Calculated properties

| formula | symmetry | system | method | remark | result | experiment |
|---|---|---|---|---|---|---|
| BaS<sub>2</sub> | I4/mcm | - | r2SCAN+rVV10 | - | m<sub>h</sub> (∥ ab) 0.45 m₀; hole effective mass along c 3.1 m₀ | - |
| Li4GaOsO6 | C2 | - | r2SCAN | - | CBM effective mass 6.20 m₀ | - |
| antifluorite K<sub>2</sub>O | - | at a temperature of 300 K | r2SCAN | - | κ<sub>ph</sub> 3.9 W/mK; isotopically pure κ<sub>ph</sub> 3.9 W/mK; lattice thermal conductivity at a grain size of 100 nm 3.3 W/mK; thermal diffusivity of the lattice 2.1 mm²/s; isochoric volumetric heat capacity 1.82 MJ/(m³ K); heat-capacity-weighted anharmonic linewidth (% of frequency) 7.4 | - |
| Be<sub>2</sub>Y | Fd-3m | - | r2SCAN | - | modulus of rigidity 60 GPa; Young's modulus E 143 GPa | - |
| ordered AgIn<sub>0.5</sub>Ga<sub>0.5</sub>Se<sub>2</sub> | I-4 | N<sub>Se</sub> center | r2SCAN+rVV10 with HSE06 band edges | - | number of unpaired electrons (q = 0) 1; number of unpaired electrons (q = -1) 0.00 | - |
| NpMnKO<sub>6</sub> | P312 | - | r2SCAN | - | computed band gap E<sub>g</sub> 1.03 eV | - |
| Cs2Mn3ScF12 | R-3m | - | r2SCAN+U | - | net spin moment 0.78 Bohr magnetons per atom | - |
| Sn<sub>2</sub>BaS<sub>5</sub>(011) surface | Pccn | outermost layer S, subsurface S and S | r2SCAN+rVV10 | - | surface energy γ 0.49 J m-2 | - |
| Zn<sub>2</sub>GeN<sub>2</sub> | Pm | - | r2SCAN | - | E<sub>form</sub> -0.22 eV per atom | - |
| CuCoHf<sub>6</sub> | I4/mmm | - | r2SCAN | - | d<sub>NN</sub>(Hf–Co) 2.79 angstrom; d<sub>NN</sub>(Hf–Cu) 2.79 angstrom; NN Hf–Hf separation 3.12 angstrom | - |
| KGdS2 | R-3m | (10-14) surface, ending in S over KGd | r2SCAN+rVV10 | - | surface energy γ 0.55 J m-2 | - |
| Fe<sub>3</sub>Ti | Cmcm | - | r2SCAN | - | volume-specific absorption cross-section σ<sub>abs</sub>/V of a small sphere in H₂O (400–700 nm) 11 μm²/μm³; volume-specific absorption cross-section σ<sub>abs</sub>/V of a small sphere in H₂O (700–1350 nm) 5.2 μm²/μm³ | - |
| Al<sub>4</sub>PdIrBa<sub>2</sub> | Amm2 | - | r2SCAN | - | free-carrier plasma frequency 3.46 eV; Fermi velocity v<sub>F</sub> (rms) 4.38 ×10⁵ m/s; ρλ 19.8 ×10⁻¹⁶ Ω m²; lowest Drude plasma frequency 2.49 eV; largest principal plasma frequency 4.09 eV; resistivity scaling figure of merit ρλ for the best axis 14.7 ×10⁻¹⁶ Ω m² | - |
| IrP<sub>2</sub> | P2<sub>1</sub>/c | - | r2SCAN | - | average Bader charge of Ir -0.09 e; average Bader charge of P 0.05 e | - |
| SnGa<sub>2</sub>MgN<sub>4</sub> | Pmm2 | - | PBEsol | - | lowest zone-center optical phonon frequency (negative if imaginary) 127.1 cm⁻¹; orientation-averaged phonon thermal conductivity at 300 K 47.12 W/mK; isotropic average of the lattice thermal conductivity tensor at 300 K in the absence of isotopic disorder 51.20 W/mK | - |
| Y<sub>x</sub>Sn<sub>1−x</sub>MgCu<sub>4</sub> (x = 0.75) | F-43m | randomly mixed alloy | r2SCAN | - | avg. NN spacing (Y–Mg) 3.12 angstrom; avg. NN spacing (Y–Cu) 2.96 angstrom; avg. NN spacing (Sn–Mg) 3.00 angstrom; avg. NN spacing (Sn–Cu) 2.95 angstrom | - |
| Cu<sub>6</sub>Pd<sub>6</sub>La | Immm | - | r2SCAN | - | hyperbolic bandwidth 0.00 eV; average interband dielectric loss factor ε″ over the 800–2500 nm band 36 | - |
| In<sub>2</sub>ZnLaCd | I4mm | - | PBEsol | - | single-crystal elastic constant C33 107.4 GPa; single-crystal elastic constant C44 44.23 GPa; ħω_p (directional average) 3.812 eV; intraband plasma energy for polarisation parallel to the basal plane 4.379 eV; ω<sub>p</sub> ∥ c 2.294 eV; orientationally averaged ρλ figure of merit 25.23 10⁻¹⁶ Ω m² | - |
| F-43m InAs(100) on I-42m Cu2CdSnTe4(001) | - | - | r2SCAN+rVV10 | - | ideal work of separation 1.04 J m-2; minimum distance across the interface d<sub>min</sub> 2.37 angstrom; potential step due to the interface dipole 0.39 eV | - |
| AgMgYCa | P4mm | - | r2SCAN | - | volume-specific absorption cross-section σ<sub>abs</sub>/V of a small sphere in H₂O (400–700 nm) 31 μm²/μm³; volume-specific absorption cross-section σ<sub>abs</sub>/V of a small sphere in H₂O (700–1350 nm) 7.3 μm²/μm³ | - |
| Ag<sub>2</sub>KF<sub>3</sub> | Cmc2<sub>1</sub> | - | HSE06 | - | computed band gap E<sub>g</sub> 2.46 eV | - |
| Si<sub>26</sub>BC<sub>24</sub>N(001) surface | Pm | - | r2SCAN | - | surface energy γ 2.49 J m-2 | - |
| C<sub>24</sub>H<sub>32</sub>CoN<sub>10</sub>O<sub>10</sub> | P-1 | - | r2SCAN+rVV10 | - | net spin moment 0.04 Bohr magnetons per atom | - |
| K<sub>2</sub>TeBrCl<sub>5</sub> | I4mm | uniaxial strain ε = -2.4% along [100] | LDA | - | computed min. direct gap 2.413 eV | - |
| Cd<sub>2</sub>Ba<sub>3</sub>Sb<sub>4</sub> | C2/m | positive charge carriers (holes) | r2SCAN + spin-orbit coupling | The undoped crystal's own electrons and holes change the coefficient by 10 μV/K or more up to 10²⁰ per cm³ at 300 K, up to 10²⁰ at 600 K and up to 10²¹ at 900 K, and the second set's often at heavier doping and lower temperature too. Those values, of which some even have their sign reversed, hang on the overlap, and on giving electrons and holes the same relaxation time. r2SCAN can close a real gap. HSE06 gives these bands no gap | largest ratio of power factor to scattering time at 300 K 2.9 ×10¹⁰ W/(m K² s); largest ratio of power factor to scattering time at 600 K 3.4 ×10¹⁰ W/(m K² s); largest ratio of power factor to scattering time at 900 K 3.8 ×10¹⁰ W/(m K² s) | - |
| Li<sub>6</sub>NBr<sub>3</sub> | Ibca | Va<sub>Li</sub> center, Wyckoff position 16f (0.11, 0.11, 0.46) | r2SCAN with HSE06 band edges | - | number of unpaired electrons (q = 0) 1; number of unpaired electrons (q = -1) 0.00 | - |
| cubic SmRh$_{3}$C | Pm-3m | - | phonons alone in r2SCAN, at 300 K | - | electron λ<sub>mfp</sub> (300 K, r2SCAN) 38.4 nm | - |
| mückeite (NiCuBiS<sub>3</sub>) | - | - | r2SCAN | - | d<sub>NN</sub>(Ni–S) 2.22 angstrom; d<sub>NN</sub>(Cu–S) 2.26 angstrom; d<sub>NN</sub>(Bi–S) 2.63 angstrom | - |
| hexagonal Li<sub>3</sub>P | - | - | PET-OMAD-S (machine-learned potential) | - | compression modulus 40 GPa | bulk modulus = 30 GPa (hexagonal Na3As-type, powder, 300 K, XRD pressure-volume data) |
| TaYSr<sub>2</sub>O<sub>6</sub> | I4/m | positive charge carriers (holes) | r2SCAN + spin-orbit coupling | - | Seebeck coefficient at 900 K and a carrier concentration of 1e+18 cm⁻³ 913 μV/K; Seebeck coefficient at 900 K and a carrier concentration of 1e+19 cm⁻³ 715 μV/K; Seebeck coefficient at 900 K and a carrier concentration of 1e+20 cm⁻³ 516 μV/K; Seebeck coefficient at 900 K and a carrier concentration of 1e+21 cm⁻³ 318 μV/K | - |
| Sr (111)/MgO (001) (rock salt structure) stack | - | - | r2SCAN+rVV10 with HSE06 band edges | - | electron Schottky barrier 2.46 eV | - |
| C<sub>5</sub>H<sub>9</sub>N<sub>3</sub> | P2<sub>1</sub>/c | - | r2SCAN + spin-orbit coupling | - | spin splitting of the valence band 0.00 meV; valence-band spin-splitting coefficient α 0.00 eV Å; spin-splitting energy ΔE (CB) 0.00 meV; conduction band spin splitting parameter α<sub>c</sub> 0.00 eV Å | - |